Computed values

| Crystal | Symmetry | System | experiment | Functional | Remark | Result |
|---|---|---|---|---|---|---|
| F-43m CdTe(110) on C2/c CaAl4O7(11-1) | - | - | - | r²SCAN+rVV10 with HSE06 band edges | - | VBO (CdTe − CaAl4O7) 1.78 eV; CBO (CdTe − CaAl4O7) -2.81 eV |
| Y8FeNi7Bi8 | F-43m | - | - | DFT-r2SCAN | the magnetic order is undecided | site magnetic moment (max.) 2.21 μB; μ_0M_s 0.04 T; unsigned degree of spin polarisation at EF 65 %; energy of the lowest non-ferromagnetic order relative to the ferromagnetic state -1 meV per magnetic atom |
| C16H21BrO | P2_1 | - | - | r²SCAN+rVV10 | - | b-axis electron effective mass 8.3 m0; effective mass of electrons at an angle of 15° to [10−1] 24 m0 |
| Ti3CN2 | P-3m1 | double counting: following, bands: pbesol, kelvin: 600 | - | PBEsol+DMFT at 600 K | - | percentage of magnetic-ion-derived states at the poorer edge of the DMFT gap Eg, reported as 0 if Eg is zero or set by a wide band 0.00 % |
| Nd2Co2In | Cmmm | - | - | DFT-r2SCAN | - | percentage of the positive CTE contribution offset by negative-Grüneisen modes at 300 K (r2SCAN) 0.00 %; mean linear thermal expansion coefficient at 300 K within the full quasi-harmonic approximation (r2SCAN) 12.4 10⁻⁶/K |
| K2Tl2ZnF6 | C2/m | - | - | DFT-r2SCAN | - | atomic volume 19.2 Å³/atom |
| lead iodide | P3m1 | 2D sheet, 1-layer | - | r²SCAN+rVV10 | - | surface electron affinity (EA) 3.67 eV |
| CdHf(PO4)2 | C2/m | - | - | DFT-r2SCAN | - | main component Vzz of the EFG tensor at P -2.77 ×10²¹ V/m²; η of the EFG at P 0.05 |
| CrTiTaO6 | P4_2nm | - | - | r²SCAN+U shifted to the HSE06 gap | - | direct-transition absorption onset at α = 1 × 10⁴ cm⁻¹ 3.79 eV; calculated energy difference ΔE (absorption onset minus band gap) 0.22 eV; direct-transition absorption onset at α = 10 × 10⁴ cm⁻¹ 4.04 eV; direct absorption coefficient at 589 nm 0.00 per μm; limiting efficiency of a 0.5-micrometre-thick solar cell based on the direct absorption spectrum 0.3 % |
| yttrium nickel borocarbide | I4/mmm | - | C11 = 279.4 GPa (77 K, ultrasonic phase method), C12 = 157 GPa (single crystal, 300 K, resonant ultrasound spectroscopy), C13 = 125 GPa (300 K, ultrasound) | B3LYP | - | aggregate shear modulus 70.1 GPa; Young's modulus of a randomly oriented polycrystal 186 GPa; Poisson's ratio of a randomly oriented polycrystal 0.325; elastic modulus C11 272 GPa; elastic modulus C12 128 GPa; elastic modulus C13 139 GPa |
| lanthanum oxyfluoride | P4/nmm | - | - | DFT-HSE06 | - | calculated smallest direct band-gap energy Eg,dir 6.14 eV; calculated band gap with SOC 6.12 eV |
| Ba2ScNbO6 | Amm2 | (010) in-plane biaxial strain of -3% | - | PET-OMat-S (machine-learned potential) | - | atomic volume 14.1 Å³/atom |